Computed values

crystal  symmetry  system  functional  mean coefficient of linear thermal expansion at room temperature [ppm/K]  overall Grueneisen parameter (T = 300 K)  molar heat capacity at constant pressure and 300 K [J/(mol K)]  standard entropy at 298.15 K [J/(mol K)]  observed
cubic Ca3MgS4  Pm-3m, No. 221  -  PET-OMAD-S (machine-learned potential)  21.75  2.237  192.32  234.40  -
AlB2-type MgB2  P6/mmm, No. 191  -  PBEsol  8.086  1.259  49.20  33.87  linear thermal expansion coefficient = 8.1 10⁻⁶/K, heat capacity = 11.43 cal/(mol K) (293 K), standard entropy = 8.6 cal/(mol K) (298 K)
galena (PbS)  -  starting from the Pmmn structure  PET-OMAD-S (machine-learned potential)  22.67  2.313  50.74  92.52  linear thermal expansion coefficient = 20 10⁻⁶/K (298 K), Grüneisen parameter = 2 (NaCl type), heat capacity = 49.6 J/(mol K) (galena, 273 K), standard entropy = 91.2 J/(mol K) (298.15 K, evaluated compilation)
α-Ca  -  at 6 GPa  PET-OMAD-S (machine-learned potential)  13.44  1.116  24.13  35.44  Ca (Fm-3m) at ambient pressure: Grüneisen parameter = 1.1 (298 K, approximate), standard entropy = 41.6 J/(mol K) (298.15 K); Ca (α, Fm-3m) at ambient pressure: linear thermal expansion coefficient = 22.3 10⁻⁶/K (293 to 573 K), heat capacity = 6.28 cal/(mol K) (298.16 K)
B1 LiCl  -  -  PET-OMAD-S (machine-learned potential)  46.68  2.076  49.98  58.22  linear thermal expansion coefficient = 43.8 10⁻⁶/K (293 K), Grüneisen parameter = 1.639 (rock salt, 300 K, from measured expansion, bulk modulus and Cp, ultrasonic pulse), heat capacity = 47.99 J/(mol K) (298 K), standard entropy = 59.33 J/(mol K) (298.15 K)
orthorhombic ordered Zr0.25Ti0.75O2  C222, No. 21  -  PET-OMAD-S (machine-learned potential)  5.763  1.176  57.09  55.29  -
zinc-blende AlP  F-43m, No. 216  -  LDA  2.718  0.432  41.14  42.14  linear thermal expansion coefficient = 4.5 10⁻⁶/K (300 K), heat capacity = 42 J/(mol K) (zincblende, 298.15 K), standard entropy = 11.3 cal/(mol K) (298 K)
cubic W  Im-3m, No. 229  -  PBE  4.657  1.726  24.25  33.58  linear thermal expansion coefficient = 4.45 10⁻⁶/K (298 K), Grüneisen parameter = 1.54 (293 K), heat capacity = 24.71 J/(mol K) (bcc), standard entropy = 32.618 J/(mol K) (298 K)